| compound | space group | case | theory | remark | result | measured |
|---|---|---|---|---|---|---|
| SrBaGeO₄ | P2₁2₁2₁ | at 300 K | DFT-r2SCAN | - | lattice thermal conductivity 1.2 W/m-K; isotopically pure lattice thermal conductivity 1.2 W/m-K; phonon thermal conductivity for a grain size of 100 nm 1.1 W/m-K; phononic thermal diffusivity 0.55 mm²/s; CV 2.15 MJ/(m³ K); mode-heat-capacity-weighted average anharmonic linewidth as a percentage of frequency 4.6 | - |
| PbS | P6₃mc | - | r2SCAN+rVV10 shifted to the HSE06 gap | - | computed optical absorption onset relative to Eg 0.39 eV; direct-transition absorption onset at α = 10 × 10⁴ cm⁻¹ 2.32 eV; direct absorption coefficient at 589 nm 5.0 per μm; η_max of an ideal 0.5 μm thick solar cell (direct transitions only) 15.6 % | - |
| ferrobustamite (FeCa₅Si₆O₁₈) | - | - | r2SCAN+U | - | vibrational free energy at 50 K 85 meV per atom; vibrational free energy at 100 K 84 meV per atom; vibrational free energy at 200 K 76 meV per atom; vibrational free energy at 298 K 63 meV per atom; vibrational free energy at 600 K -12 meV per atom; vibrational free energy at 1000 K -164 meV per atom | - |
| Cd₂Tb | P6/mmm | - | DFT-r2SCAN | - | shear modulus G 35.1 GPa; Young's modulus 88.5 GPa; ν 0.26; mass density 8.76 g/cc; K 59.4 GPa; universal anisotropy index A^U 0.44 | - |
| PdBa₄P₂ | I-42d | at 300 K | r2SCAN+rVV10 | - | lattice thermal conductivity 1.3 W/m-K; isotopically pure lattice thermal conductivity 1.3 W/m-K; phonon thermal conductivity for a grain size of 100 nm 0.98 W/m-K; phononic thermal diffusivity 1.0 mm²/s; CV 1.23 MJ/(m³ K); mode-heat-capacity-weighted average anharmonic linewidth as a percentage of frequency 2.5 | - |
| LaPS₄ | I4₁/acd | fluorine substitutional on sulfur (FS), site 32g at 0.1 0.11 0.0 | DD-RSH-CAM | - | (+1/-1) transition level above the valence band 2.37 eV; (+1/-1) transition level below the conduction band 1.73 eV | - |
| TaNaCl₆ | P2₁/c | - | r2SCAN+rVV10 | - | shear modulus G 7.5 GPa; Young's modulus 19.0 GPa; ν 0.28; mass density 3.44 g/cc; K 14.2 GPa; universal anisotropy index A^U 0.40 | - |
| Al₄Mo₂Zr | I4/mmm | - | DFT-r2SCAN | - | average Zr Bader charge 1.31 e; average Mo Bader charge -1.14 e; average Al Bader charge 0.24 e | - |
| IrLiCs₂Br₆ | P-3m1 | - | DFT-r2SCAN | - | computed lowest direct bandgap 2.070 eV | - |
| NASICON-type AgSn₂P₃O₁₂ | - | - | DFT-r2SCAN | has imaginary modes | electronic contribution to the dielectric constant 2.81; refractive index n 1.68; optical birefringence 0.017; sub-gap reflectivity R 0.064; electronic polarisability 22.0 Å³ per formula unit; highest LO frequency of the IR-active modes 1261 cm^-1 | - |
| Zn₅Au | P-62m | - | PBEsol+D3(BJ) | - | E_form -0.14 eV/atom | - |
| YIrAl2 | Cmcm | - | DFT-PBEsol | - | E_form -0.84 eV/atom | - |
| Ni₄ZrSc₂Si₄ | Immm | - | DFT-r2SCAN | - | E_form -0.88 eV/atom | - |
| Ti₈GeBi₂ | C2/m | - | DFT-r2SCAN | - | number of 3d electrons per titanium atom in filled states 3.0; Ti 3d-band center vs. EF (occupied states) -1.42 eV; number of 4s electrons per germanium atom in filled states 1.4; Ge 4s-band center vs. EF (occupied states) -9.17 eV; number of 4p electrons per germanium atom in filled states 3.3; Ge 4p-band center vs. EF (occupied states) -3.06 eV | - |
| RbCuI2Cl6 | P-1 | - | r2SCAN+rVV10 | - | computed VBM–CBM gap 0.20 eV | - |
| PrAgSn | P63mc | - | r2SCAN + SOC | The undoped crystal's own electrons and holes change the coefficient by 10 μV/K or more up to 10²⁰ per cm³ at 300 K, up to 10²⁰ at 600 K and up to 10²⁰ at 900 K, and the second set's often at heavier doping and lower temperature too. Those values, of which some even have their sign reversed, hang on the overlap, and on giving electrons and holes the same relaxation time. r2SCAN can close a real gap. In the DFT code and without spin-orbit coupling, HSE06 gives these bands no gap | intrinsic Seebeck coefficient at 300 K with DOS scattering 55 μV/K; intrinsic Seebeck coefficient at 600 K with DOS scattering 67 μV/K; intrinsic Seebeck coefficient at 900 K with DOS scattering 47 μV/K | - |
| Ga₇CuBa₂ | P-4m2 | - | DFT-r2SCAN | - | reflectivity (450 nm) 55 %; reflectivity (550 nm) 58 %; reflectivity (633 nm) 59 %; reflectivity (650 nm) 58 % | - |
| SnAg₂YS₄ | I-4m2 | - | DFT-r2SCAN | - | Ag 4d partial density of states at the Fermi level per eV per Ag atom 0.16; Y 4d partial density of states at the Fermi level per eV per Y atom 0.095; Sn 5s partial density of states at the Fermi level per eV per Sn atom 0.30; Sn 5p partial density of states at the Fermi level per eV per Sn atom 0.11; S 3p partial density of states at the Fermi level per eV per S atom 0.26 | - |
| Sn₃MgCu₂S₈ | R-3m | - | DFT-r2SCAN | without LO-TO splitting | maximum zone-center phonon frequency (no LO-TO splitting) 364 cm^-1 | - |
| C₁₂H₁₆Br₂CuN₄O₂ | P-1 | - | r2SCAN+rVV10 | - | volume per atom 10.1 Å3/atom | volume 10.48 Å³/atom (130 K, diffraction) |
| In₅AgTe₈ | P-42m | at 600 K | r2SCAN+rVV10 | - | lattice thermal conductivity 0.85 W/m-K; isotopically pure lattice thermal conductivity 0.85 W/m-K; phonon thermal conductivity for a grain size of 100 nm 0.67 W/m-K; phononic thermal diffusivity 0.72 mm²/s; CV 1.18 MJ/(m³ K); mode-heat-capacity-weighted average anharmonic linewidth as a percentage of frequency 4.4 | - |
| AlScCO | R-3m | - | r2SCAN + SOC | The undoped crystal's own electrons and holes change the coefficient by 10 μV/K or more up to 10¹⁸ per cm³ at 600 K and up to 10¹⁹ at 900 K, and the second set's often at heavier doping and lower temperature too. Those values hang on the gap, and on giving electrons and holes the same relaxation time. r2SCAN usually makes a gap too narrow. HSE06 gives these bands a gap of 1.18 eV | ratio of electrical conductivity to relaxation time at 300 K without doping 3.3e-05 ×10¹⁸ per Ω m s; ratio of electrical conductivity to relaxation time at 600 K without doping 0.034 ×10¹⁸ per Ω m s; ratio of electrical conductivity to relaxation time at 900 K without doping 0.42 ×10¹⁸ per Ω m s | - |
| Dy₃SbO₃ | C2/m | - | DFT-r2SCAN | - | elastic constant C11 172 GPa; elastic constant C12 82.8 GPa; elastic constant C13 67.0 GPa; elastic constant C22 209 GPa; elastic constant C23 82.2 GPa; elastic constant C33 160 GPa | - |
| amorphous Zr63Si29Ti8 oxide | - | - | r2SCAN+rVV10 | a learned potential made the glass | ρ 4.418 g/cc; Young's modulus 105.580 GPa; average number of nearest neighbors per cation 5.575; mean bond length ⟨d⟩ 2.009 Å; formation energy per atom (E_form) -3.397 eV/atom | - |
| BiPdMg₄ | C2/c | - | DFT-r2SCAN | - | reflectivity (450 nm) 63 %; reflectivity (550 nm) 62 %; reflectivity (633 nm) 64 %; reflectivity (650 nm) 64 % | - |
| Pt | - | +2.25% biaxial strain in the (111) plane, other dimensions held | DFT-r2SCAN | - | mean distance to the closest neighbouring atom 2.807 Å; shortest Pt–X distance (X in the first shell) 2.807 Å; maximum distance from Pt to its first-shell neighbors 2.849 Å | - |
| Lu8CrGe3O20 | P1 | - | DFT-r2SCAN | the magnetic order is undecided | maximum local magnetic moment 1.48 μ_B; net magnetization 0.05 T; energy advantage of parallel spin alignment over the best alternative arrangement 0.0 meV per magnetic atom | - |
| Sr2CaBiP | P4/mmm | - | DFT-HSE06 | - | computed smallest valence-to-conduction band separation at the same k-point 0.31 eV; bandgap calculated with spin–orbit coupling (SOC) 0.00 eV | - |
| Zn2SnO4 | P4122 | Al on Zn's site, site 4a at 0 0.22 0, in the growth that favours it most | r2SCAN with HSE06 band edges | - | E_form at the VBM (q = +1) -2.70 eV; E_form at the VBM (q = 0) 0.53 eV | - |
| ReMoCs₃O₈ | R3m | - | DFT-r2SCAN | - | distance to the convex hull 0.0 meV per atom; energy of cohesion 5.11 eV/atom; mass density 4.79 g/cc; ΔHf (incl. SOC) -2.184 eV/atom | - |
| Ir₃NpB₂ | P6/mmm | - | DFT-r2SCAN | - | plasma frequency 3.33 eV; r.m.s. Fermi speed 4.13 ×10⁵ m/s; λ × ρ0 19.8 ×10⁻¹⁶ Ω m²; minimum plasma frequency 2.85 eV; maximum Drude plasma frequency 4.13 eV; ρλ product along the best axis 12.9 ×10⁻¹⁶ Ω m² | - |
| ZnMg₂SeS₂ | Cmc2₁ | - | r2SCAN + SOC | - | electronic band gap at the r2SCAN+SOC level 3.32 eV | - |